Computed values

With r²SCAN+rVV10, we obtain for orthorhombic UGeTe4 (Cmc21, No. 36) an energy cost of exfoliation per unit area (ΔE_exf) of 26.3 meV/Å² and a non-dispersion part of the exfoliation energy of 10.43 meV/Å².
With GGA-PBE, we obtain for hexagonal perovskite Ba5Nb4O15 an ε_inf of 4.99.
Calculations on cubic potassium hexabromoiridate(111) surface (Fm-3m, No. 225) (11.7 Å film) with GGA-PBEsol yield a surface energy γ of 0.08 J/m².
Calculations on monoclinic LiCu2VSe3S (Cm, No. 8) with DFT-LDA (remark: doubtful) yield a directional harmonic mean hole mass ⟨1/mh*⟩⁻¹ of 0.591 m0.
Calculations on PdCo8 (I4/mmm) (+3% biaxial strain in the (001) plane) with PBEsol+SOC yield a DOS within ~0.2 eV of EF of 1.194 states/eV per atom, a largest local magnetic moment (spin contribution) of 1.719 μ_B and a largest orbital moment magnitude on any atom of 0.080 μ_B.
With GGA-PBEsol, we obtain for monoclinic Sr2Sc2O5 (C2/m, No. 12) a V/N of 14.5 Å^3/atom.
With HSE, we obtain for orthorhombic La2OSe2 (Cmc21, No. 36) a calculated min. direct gap of 2.98 eV and a calculated band gap in the presence of spin-orbit coupling of 2.71 eV.
Calculations on a Fm-3m LiBr(100)/Pm-3m KMgH3(110) stack, fit 2 with r²SCAN+rVV10 yield a W_sep of 0.421 J/m², a closest atomic contact across the interface of 1.91 Å and an interface dipole potential of 0.503 eV.
Calculations on monoclinic C4N4S3 (P21/m, No. 11) with r²SCAN+rVV10 yield a V/N of 14.4 Å^3/atom. Experiment gives C4N4S3 (Pbcn) a volume of 16.31 Å³/atom (293 K, diffraction).
With r²SCAN+DMFT at 600 K with a fixed double counting, we obtain for trigonal Cr2Ru3Al (P-3m1, No. 164) (double counting: fixed, bands: r2scan, kelvin: 600) a magnetic-ion character at the poorer band edge in DMFT, set to 0 if gapless or if a wide band determines the gap of 0.00 %.
Calculations on orthorhombic Cs2As3 (Fmmm, No. 69) with HSE yield an ε_inf of 5.03, a refraction index of 2.24, a birefringence Δn of 0.282, a reflectance in the transparent region below the gap of 0.147 and an electronic polarizability of 26.6 Å³ per formula unit.
Calculations on monoclinic NiRhS4 (P21/c, No. 14) with r²SCAN yield a calculated bandgap energy of 0.00 eV.
With r²SCAN shifted to the HSE06 gap, we obtain for orthorhombic strontium dioxide (Immm, No. 71) a refractive index at 589 nm for light polarized along a of 1.64, a n (E ∥ b, λ = 589 nm) of 1.82 and a refractive index at 589 nm for light polarized along c of 1.66.
Calculations on trigonal TlPu2Br6 (P-31m, No. 162) with r²SCAN+rVV10 shifted to the HSE06 gap yield a calculated onset energy in excess of the band gap Eg of 0.00 eV, an E_onset (direct absorption, α = 10/μm) of 0.65 eV, a linear absorption coefficient (direct transitions, 589 nm) of 0.51 per μm and a theoretical maximum power conversion efficiency of a 0.5 μm thick solar cell from direct absorption of 7.5 %.
Calculations on La2Bi (I4/mmm) with r²SCAN+rVV10 yield an energy above the convex hull of 0.0 meV/atom, an E_coh per atom of 4.60 eV/atom, a mass density of 7.98 g/cm^3 and a formation energy E_f calculated with spin–orbit coupling (SOC) of -0.910 eV/atom.
With r²SCAN, we obtain for Mg2RhSn (P63/mmc) a Rh 4d contribution to N(EF) in states per eV per Rh atom of 0.37, a Sn 5s contribution to N(EF) in states per eV per Sn atom of 0.037 and a Sn 5p contribution to N(EF) in states per eV per Sn atom of 0.51.